DFT results

Ba$_{2}$LaRu$_{0.5}$Bi$_{0.5}$O$_{6}$ [P$\bar{1}$, #2], substitutionally disordered alloy by r2SCAN => average magnitude of the local Ru spin moment (atomic spheres) 1.63 Bohr magnetons, average magnitude of the local O spin moment (atomic spheres) 0.05 Bohr magnetons
BiTlRb$_{2}$F$_{6}$ [P2$_{1}$/c, #14] by r2SCAN => average Bader charge of Rb 0.91 e, average Bader charge of Tl 0.87 e, average Bader charge of Bi 2.20 e, average Bader charge of F -0.82 e
K$_{3}$SbSeS$_{3}$ [R3c, #161], at 300 K by r2SCAN+rVV10 => lattice thermal conductivity κ$_{L}$ in the a direction 0.38 W/m-K, lattice thermal conductivity along [010] 0.38 W/m-K, κ$_{ph}$ ∥ c 0.47 W/m-K
PdPtFe$_{2}$ [P4/mmm, #123], +2.4% biaxial strain in the (001) plane, other dimensions held by TPSS => magnetic moment per atom 1.73 Bohr magnetons per atom
AcK$_{2}$RbCl$_{6}$ [P2$_{1}$/c, #14] by r2SCAN+rVV10 => zz component of the Rb electric-field-gradient tensor in its principal axis system -2.96 ×10²¹ V/m², Rb quadrupolar asymmetry parameter η$_{Q}$ 0.63, Rb quadrupolar coupling constant C$_{Q}$ (absolute value) 9.56 MHz, highest Rb NQR frequency 5.09 MHz, zz component of the K electric-field-gradient tensor in its principal axis system 1.38 ×10²¹ V/m², K quadrupolar asymmetry parameter η$_{Q}$ 0.74
KH2SI [Pmma] by r2SCAN+rVV10 => formation energy -0.75 eV atom⁻¹
Cu [Im-3m] by r2SCAN => lightness (L*) 87, CIE a* 1, CIELAB b* 6, CIE 1976 a,b chroma 6
La2GeI2 [P-3m1] by r2SCAN+rVV10 => mean atomic volume 37.7 Å3/atom; vs measured: volume 37.29 Å³/atom (diffraction)
ScTe [Fm$\bar{3}$m, #225] by r2SCAN+rVV10 => formation energy -1.29 eV atom⁻¹
BeZn$_{4}$S$_{5}$ [I$\bar{4}$m2, #119], point defect S$_\text{i}$, in the growth that favours it most by r2SCAN with HSE06 band edges => ΔH$_{f}$ (E$_{F}$ = E$_{VBM}$ + E$_{g}$/2) 2.64 eV
AsS$_{2}$ (21$\bar{2}$) [P2$_{1}$, #4], S (out of AsS$_{2}$) termination above S, a half layer of As$_{4}$S$_{6}$, S and As$_{2}$S$_{2}$, from the bulk band edges by r2SCAN+rVV10 => conduction band minimum below the vacuum level 4.30 eV
BaNi$_{3}$C$_{4}$O$_{12}$ [R32, #155] by r2SCAN+U (remark: Some of its fitted couplings may be false, so none of these values can be relied on) => average spin moment per Ni atom including induced moments 2 Bohr magnetons
Sc6AsP2S3 [C2/m] by r2SCAN (remark: metallic, and in good metals electrons carry most of the heat) => Pugh's ductility index (B/G) 1.44, speed of sound (longitudinal) 7.15 km s⁻¹, transverse acoustic velocity 4.29 km s⁻¹, v$_{m}$ 4.75 km s⁻¹, Debye temp. 534 K, minimum phonon thermal conductivity 1.2 W/m-K
V2CoB3 [Cmcm] by r2SCAN => magnetic moment per atom 0.00 Bohr magnetons per atom
CrMnCuO$_{4}$ [Imma, #74] by r2SCAN => mean atomic volume 10.1 Å3/atom
Ge$_{3}$SeS$_{2}$ [P2$_{1}$/m, #11] by HSE06+SOC => σ/τ at zero doping and T = 600 K 0.0011 ×10¹⁸ per Ω m s, σ/τ at zero doping and T = 900 K 0.035 ×10¹⁸ per Ω m s